DFT results

At the GW (G0W0@LDA) level, KF (Fm-3m) ((001) plane strained biaxially by +1%) shows a calculated energy band gap of 10.08 eV. In experiments on unstrained KF (rock salt, Fm-3m), the band gap is 10.8 eV (mostly low-temperature values).

At the GLLB-SC level, ruarsite (RuAsS) shows a calculated direct gap Eg,dir of 1.823 eV.

According to GGA-PBEsol, strontiofluorite (SrF₂) has an a-axis lattice constant of 5.767 Å, a mass per unit volume of 4.349 g/cm3, a mean nearest-neighbour distance of 2.497 Å, a shortest Sr–X distance (X in the first shell) of 2.497 Å and a maximum first-shell bond length around strontium of 2.497 Å. When it is measured, a = 5.8 Å (300 K) and the density is 4.24 g/cm³ (theoretical full density).

At the r²SCAN level, Fe₃GaSe₆ (P6₃) shows a calculated direct gap Eg^dir of 0.54 eV.

At the r²SCAN level, ScZr₃Ni₂ (Cmmm) (remark: the magnetic order is undecided) shows a largest local moment of 0.07 μ_B, a saturation magnetisation μ_0M_s of 0.03 T, a magnitude of the spin polarization at the Fermi level of 5 % and a magnetic energy difference ΔE = E_other − EFM (lowest-energy other order) of 2 meV per magnetic atom.

At the r²SCAN level, CsP₃O₈ (P1) shows a calculated direct gap Eg^dir of 5.70 eV.

At the r2SCAN+rVV10 level, LiTlO₂ (R-3m) shows a calculated direct gap Eg^dir of 1.56 eV.

According to r²SCAN, Cu₂RhSn (F-43m) has a magnetic moment of 0.00 μB/atom.

At the r2SCAN+rVV10 level, Li₂MoS₄ (I-42m) shows a magnetic moment of 0.00 μB/atom.

At the r2SCAN+rVV10 level, ZrICl (P3m1) shows a calculated energy band gap of 0.00 eV.

According to GGA-PBE, BaCu₂Se₂ (I4/mmm) ((001) plane strained biaxially by -0.5%) has a strain energy of 0.358 meV atom⁻¹ and an average in-plane stress (tensile positive) of -0.473 GPa.

At the GW (G0W0@PBE) level, ZnCdSeTe (Pmm2) shows a calculated direct gap Eg,dir of 1.266 eV.

According to r²SCAN, Mn4Co11Ge5 (R-3m) has a V/N of 11.5 Å^3/atom.

At the PBE+SOC level, Ti2Ga (P63/mmc) (-1.5% biaxial strain in the (0001) plane) shows a N(E) within ~0.2 eV of EF of 1.079 states/eV per atom.

At the HSE06 level, KAsO₂ (Ama2) shows a V/N of 18.3 Å^3/atom. In the lab, KAsO2 (Pbcm) shows a volume of 18.03 Å³/atom (diffraction).

At the r2SCAN+U level, Na₇Fe₆O₁₃ (R-3) shows a V/N of 11.2 Å^3/atom.

According to GGA-PBE, hcp Sn has a wavenumber of the lowest-lying optical phonon at the Brillouin zone centre (negative if imaginary) of 20.29 cm^-1.

At the PBEsol with the coupling to phonons level, TiCuAuZn (F-43m) shows a Sommerfeld coefficient of 6.35 mJ/(mol K²).

At the r²SCAN level, KNi₃Bi₄As (P6/mmm) shows an E_f of -0.05 eV/atom.

At the r2SCAN+rVV10 level, Bi₂GeTeSe₃ (R3m) shows a mass per unit volume of 7.16 g/cm3, a decomposition energy ΔEd (compound minus competing phases) of 34 meV atom⁻¹ and a cohesive energy of the solid of 3.14 eV/atom.

At the rSCAN level, MoN (P63/mmc) shows a N(E) within ~0.4 eV of EF of 0.410 states/eV per atom.

At the GGA-PBE level, Al2NP (R3m) shows a K0 of 110 GPa.

According to GGA-PBEsol, TiSi₂C₃ (I-4m2) ((001) plane strained biaxially by -1%) has an a-axis lattice constant of 3.112 Å, a c lattice constant of 13.69 Å, a mass per unit volume of 3.508 g/cm3, a mean nearest-neighbour distance of 1.907 Å, a shortest C–X distance (X in the first shell) of 1.882 Å and a maximum first-shell bond length around carbon of 2.007 Å.

At the r²SCAN level, a neutral W vacancy (site 1 of 2) in WN (P63/mmc) (32-atom cell, W-rich) shows a formation energy of -0.55 eV.

At the r²SCAN level, LiNdTi₂O₆ (Pbcm) shows a mass per unit volume of 5.11 g/cm3 and a decomposition energy ΔEd (compound minus competing phases) of 26 meV atom⁻¹.

At the r²SCAN level, LuHf₂Rh₂Sb₃ (Imm2) shows an E_f of -0.96 eV/atom.

At the r²SCAN level, Li₄Mg₂AlSi (P-4m2) shows a majority-minus-minority spin polarisation of the current of 0.0 %.

At the r²SCAN level, Zn₆GeO₈ (Fm-3m) shows a mass per unit volume of 6.43 g/cm3 and a cohesive energy of the solid of 3.97 eV/atom.

According to r²SCAN, Ra₃Pd₂Hg₄ (P-62m) has a magnetic moment of 0.00 μB/atom.

According to GGA-PBEsol, Ga2InAs2Sb (I-4m2) has a wavenumber of the lowest-lying optical phonon at the Brillouin zone centre (negative if imaginary) of 52.14 cm^-1.

According to HSE06, K₂MgV₄O₁₂ (P2₁3) has a calculated energy band gap of 3.25 eV.

According to r²SCAN, CsCo2TaS6 (P-31m) has a mass per unit volume of 4.23 g/cm3, a decomposition energy ΔEd (compound minus competing phases) of 47 meV atom⁻¹ and a cohesive energy of the solid of 4.48 eV/atom.